[r2SCAN meta-GGA] orthorhombic ScMn6Fe6 in Immm: formation energy relative to the convex hull = 85 meV/atom, E_coh = 3.91 eV/atom, total density of states (TDOS) at EF = 0.64 per eV per atom, unrenormalized Sommerfeld coefficient γ0 = 19.6 mJ/(mol K²), density ρ = 6.77 g/cm3
[PBEsol+DMFT] tetragonal ScFeCo2C in P4/mmm: Sommerfeld coefficient γ = 20.435 mJ/(mol K²)
[r²SCAN+rVV10] orthorhombic SrAl2Te2Se2 in Cccm: vibrational entropy at 50 K = 44.1 J/(mol K), vibrational entropy at 100 K = 108.5 J/(mol K), vibrational entropy at 200 K = 201.6 J/(mol K), vibrational entropy at 298 K = 263.9 J/(mol K), vibrational entropy at 600 K = 381.5 J/(mol K), vibrational entropy at 1000 K = 469.7 J/(mol K)
[r²SCAN+rVV10] KErS2 in R-3m: heat capacity at constant volume (50 K) = 26.8 J/(mol K), heat capacity at constant volume (100 K) = 60.4 J/(mol K), heat capacity at constant volume (200 K) = 86.4 J/(mol K), heat capacity at constant volume (298 K) = 93.2 J/(mol K), heat capacity at constant volume (600 K) = 98.0 J/(mol K), heat capacity at constant volume (1000 K) = 99.2 J/(mol K)
[r2SCAN meta-GGA] amorphous Fe66Si20B14 (remark: a learned potential made the glass): vibrational entropy (300 K) = 2.95 k_B per atom, vibrational zero-point energy = 49.6 meV/atom
[r2SCAN meta-GGA] SrY2Ga2 in P4/mbm: formation energy relative to the convex hull = 172 meV/atom, E_coh = 3.58 eV/atom, total density of states (TDOS) at EF = 0.55 per eV per atom, unrenormalized Sommerfeld coefficient γ0 = 6.50 mJ/(mol K²), density ρ = 4.95 g/cm3
[r2SCAN meta-GGA] tetragonal La2Ni2In in P4/mbm: superconducting energy gap = 0.41 meV, spread in the pairing gap Δ = 25 %, London penetration depth λL = 70 nm, ξ = 120 nm, phonon-enhanced Sommerfeld coefficient = 14 mJ/(K² mol of formula units), spin-summed density of states at the Fermi energy = 0.69 per eV per atom; vs observed: Sommerfeld coefficient = 13 mJ/(mol K²) (from 1 to 4 K, from the heat capacity, on single crystals)
[r2SCAN meta-GGA] hexagonal SrPdP in P-6m2: formation energy relative to the convex hull = 0.0 meV/atom, E_coh = 4.21 eV/atom, total density of states (TDOS) at EF = 0.40 per eV per atom, unrenormalized Sommerfeld coefficient γ0 = 2.82 mJ/(mol K²), density ρ = 5.65 g/cm3
[r2SCAN meta-GGA] amorphous Mo50Ni50 (remark: a learned potential made the glass; some cells are partly ordered): vibrational entropy (300 K) = 3.85 k_B per atom, vibrational zero-point energy = 33.2 meV/atom
[r²SCAN+rVV10] monoclinic Ba3Si2As4 in C2/c: heat capacity at constant volume (50 K) = 89.1 J/(mol K), heat capacity at constant volume (100 K) = 152.1 J/(mol K), heat capacity at constant volume (200 K) = 196.2 J/(mol K), heat capacity at constant volume (298 K) = 209.7 J/(mol K), heat capacity at constant volume (600 K) = 220.5 J/(mol K), heat capacity at constant volume (1000 K) = 223.2 J/(mol K)
[r2SCAN meta-GGA] orthorhombic Mg5Pt2 in Ibam: formation energy relative to the convex hull = 11 meV/atom, E_coh = 3.50 eV/atom, total density of states (TDOS) at EF = 0.38 per eV per atom, unrenormalized Sommerfeld coefficient γ0 = 6.30 mJ/(mol K²), density ρ = 6.69 g/cm3, formation energy with SOC = -0.637 eV/atom
[r2SCAN meta-GGA] tetragonal VCoAl5 in P4/mmm: formation energy relative to the convex hull = 65 meV/atom, E_coh = 4.22 eV/atom, total density of states (TDOS) at EF = 0.29 per eV per atom, unrenormalized Sommerfeld coefficient γ0 = 4.83 mJ/(mol K²), density ρ = 3.92 g/cm3